With r2SCAN, we obtain for the (110) surface of ZnGeN2 (I-42d) (8.0 Å film) a surface ionization energy of 5.97 eV.

With r2SCAN, we obtain for the (001) face of ordered Sc0.125Ga0.875N (Cm) (Ga2N2-terminated, with Ga2N2 and Ga2N2 beneath, from the bulk band edges) a surface ionization energy of 6.32 eV.

With r2SCAN, we obtain for the (100) face of SrTi2O5 (C2) (O-terminated, with Sr beneath, from the bulk band edges) a surface ionization energy of 6.69 eV.

Calculations on the (111) face of NaIO2F2 (Cmcm) (terminated by half a plane of NaF2, with O beneath, from the bulk band edges) with r2SCAN yield a surface ionization energy of 7.54 eV.

With r2SCAN, we obtain for the (210) face of Ag2HgO2 (P43212) a surface ionization energy of 5.47 eV.

Calculations on the (11-1) face of AgPdZr2F11 (C2/m) (F-terminated, with F and Zr beneath, from the bulk band edges) with HSE06 yield a surface ionization energy of 7.84 eV.

Calculations on the (201) face of TlEuMo2O8 (P4/nnc) (terminated by O (out of Mo2O2), with O, half a plane of Mo2O2, O, O, TlEu, O, O, O, Mo2O (out of Mo2O2) and O beneath, from the bulk band edges) with HSE06 yield a surface ionization energy of 8.55 eV.

With HSE06, we obtain for the (100) face of Ag2SnSe2S (Cmc21) (Se-terminated, with Ag beneath, from the bulk band edges) a surface ionization energy of 5.85 eV.

As measured, Cu2ZnSnS4 (I-4) has a surface ionisation energy of 5.28 eV (single crystal, XPS). With r2SCAN, we obtain for the (001) face of Cu2ZnSnS4 (I-42m) (terminated by half a plane of Cu, with 2 S beneath, from the bulk band edges) a surface ionization energy of 4.85 eV.

With r2SCAN, we obtain for the (101) face of SrCa2AlO4F (I4/mcm) a surface ionization energy of 5.70 eV.

Calculations on the (100) face of Ba2Ti6O13 (C2/m) (Ba-terminated, with O beneath, from the bulk band edges) with r2SCAN+U yield a surface ionization energy of 2.98 eV.

With MGGAC, we obtain for the (11-20) face of ULa2O6 (P-3m1) (5.9 Å slab) a surface ionization energy of 5.81 eV.

Calculations on the (11-20) face of MgAuP (P3m1) (8.2 Å slab) with HISS+SOC (remark: doubtful: this k-mesh is coarse for a metal) yield a surface ionization energy of 4.67 eV.

As measured, CaSnO3 (Pnma) has a surface ionisation energy of 8.207 eV (film, 17 nm, in situ UPS). Calculations on the (11-20) face of ilmenite-type CaSnO3 (5.5 Å slab) with PBEsol yield a surface ionization energy of 6.09 eV.

With r2SCAN+rVV10, we obtain for the (10-1) face of Cs3AlAs2 (P21/c) (Cs-terminated, with Cs and 2 Cs beneath, from the bulk band edges) a surface ionization energy of 1.90 eV.

Calculations on the (100) face of tetragonal perovskite SrTaO2N (O-terminated, with SrTaN beneath, from the bulk band edges) with r2SCAN yield a surface ionization energy of 4.76 eV.